{"formula": "Y4Ta2O11", "sg": "P-1", "xc": "DFT-HSE06", "calculated band gap [eV]": 5.42}
{"formula": "L12 Fe₃Ga", "case": "uniaxial strain ε = -1.5% along [111]", "xc": "MN15-L", "calculated band gap [eV]": 0.00}
{"formula": "monoclinic Hf₄CoPd₁₁", "sg": "C2/m", "xc": "DFT-r2SCAN", "calculated band gap [eV]": 0.00}
{"formula": "orthorhombic indium(III) arsenate (InAsO₄)", "sg": "Cmcm", "xc": "an optimally tuned hybrid with spin-orbit coupling", "calculated band gap [eV]": 4.67}
{"formula": "trigonal Mg₃Zn₅O₈", "sg": "P3m1", "xc": "DFT (LDA)", "calculated band gap [eV]": 1.31}
{"formula": "monoclinic CaFeOS", "sg": "P2₁", "case": "ε_biax = -2.4% in the (100) plane", "experiment": "unstrained CaFeOS (polar hexagonal layered, CaZnOS type, P63mc): band gap = 1.43 eV (powder, diffuse reflectance UV-visible spectroscopy)", "xc": "r²SCAN+rVV10", "calculated band gap [eV]": 1.13}
{"formula": "tetragonal Sn₄Ta₄TeSe₃", "sg": "I4mm", "case": "ε_biax = +2% in the (001) plane", "xc": "HSE06+D3(BJ)", "calculated band gap [eV]": 0.00}
{"formula": "monoclinic CuAuSe₃S", "sg": "P2₁/m", "xc": "DFT-HSE06", "calculated band gap [eV]": 0.53}
{"formula": "La2Co2Si2I", "sg": "P-4m2", "xc": "DFT-r2SCAN", "calculated band gap [eV]": 0.00}
{"formula": "BaAlZn2", "sg": "Fm-3m", "xc": "HSE12s", "calculated band gap [eV]": 0.00}
{"formula": "rhombohedral Ag₃NbSeTe₃", "sg": "R3m", "case": "Cm chemical order, 50% hetero-pairs", "xc": "DFT-HSE06", "calculated band gap [eV]": 1.71}
{"formula": "hexagonal potassium nonahydridorhenate(VII) (K₂ReH₉)", "sg": "P6̄2m", "case": "geometry optimized with r2SCAN", "xc": "DD-r²SCANH with spin-orbit coupling", "calculated band gap [eV]": 8.13}
{"formula": "Sr3Ti2SnO9", "sg": "P-3m1", "case": "-3.6% uniaxial strain along [11-20]", "xc": "GW (G₀W₀@r²SCAN)", "calculated band gap [eV]": 4.35}
{"formula": "rhombohedral Zn₂SiGeSe₆", "sg": "R3", "case": "uniaxial strain ε = -1.5% along [0001]", "xc": "HSE06+D3(BJ)", "calculated band gap [eV]": 1.00}
{"formula": "FeC4N6", "sg": "P42/mnm", "xc": "SCAN+rVV10", "calculated band gap [eV]": 1.84}
{"formula": "cubic AlTi₄Mo₁₆S₃₂", "sg": "P4̄3m", "xc": "DFT-r2SCAN", "calculated band gap [eV]": 0.00}
{"formula": "monoclinic BaCaMn₄As₄", "sg": "Pm", "xc": "DFT-HSE06", "remark": "not the ground state", "calculated band gap [eV]": 0.00}
{"formula": "monoclinic Na₃Ce₂PaS₆", "sg": "C2/m", "xc": "DFT-HSE06", "calculated band gap [eV]": 0.00}
{"formula": "tetragonal BaSr₂CrO₅", "sg": "I4/mcm", "xc": "DFT-HSE06", "calculated band gap [eV]": 3.21}
{"formula": "BaV2CoO8", "sg": "P-3", "xc": "HISS", "remark": "doubtful: the run may have ended in a false, metastable or unconverged electronic or spin state", "calculated band gap [eV]": 2.68}
{"formula": "La2NiSb", "sg": "Pnma", "case": "+2% uniaxial strain along [001], other dimensions held", "xc": "HSEsol", "calculated band gap [eV]": 0.00}
{"formula": "hexagonal barium zinc oxysulfide (BaZnOS)", "sg": "P6₃mc", "experiment": "BaZnOS (orthorhombic): band gap = 3.9 eV", "xc": "DD-RSH-CAM", "calculated band gap [eV]": 4.53}
{"formula": "orthorhombic Sc₂TaNbO₈", "sg": "Pnc2", "case": "ε_biax = -1.2% in the (001) plane", "xc": "DFT-HSE06", "calculated band gap [eV]": 4.55}
{"formula": "monoclinic KC₂N₂I", "sg": "C2/m", "xc": "DFT-HSE06", "calculated band gap [eV]": 5.49}
{"formula": "monoclinic RbAlS₃", "sg": "Cc", "xc": "DD-RSH-CAM with spin-orbit coupling", "calculated band gap [eV]": 5.04}
{"formula": "triclinic C₄H₁₀O", "sg": "P1", "xc": "optB88-vdW", "calculated band gap [eV]": 5.92}
{"formula": "orthorhombic Ca₃Au₄Sn₄", "sg": "Immm", "xc": "DFT-r2SCAN", "calculated band gap [eV]": 0.00}
{"formula": "Ag3AsO4", "sg": "R3c", "case": "-0.5% uniaxial strain along [11-20]", "experiment": "unstrained Ag3AsO4 (P-43n): band gap = 1.55 eV (powder, diffuse reflectance)", "xc": "GW (G₀W₀@HSE06)", "calculated band gap [eV]": 1.79}
{"formula": "cubic LaPtSb", "sg": "F4̄3m", "xc": "DFT-HSE06", "calculated band gap [eV]": 0.78}
{"formula": "rhombohedral Ga₇N₃As₄", "sg": "R3m", "xc": "DFT-HSE06", "calculated band gap [eV]": 0.00}
{"formula": "monoclinic SrClBr", "sg": "P2₁/m", "xc": "BLYP", "calculated band gap [eV]": 5.02}
{"formula": "tetragonal Cd₂SiS₄", "sg": "I4̄2m", "xc": "DD-r²SCANH", "calculated band gap [eV]": 3.90}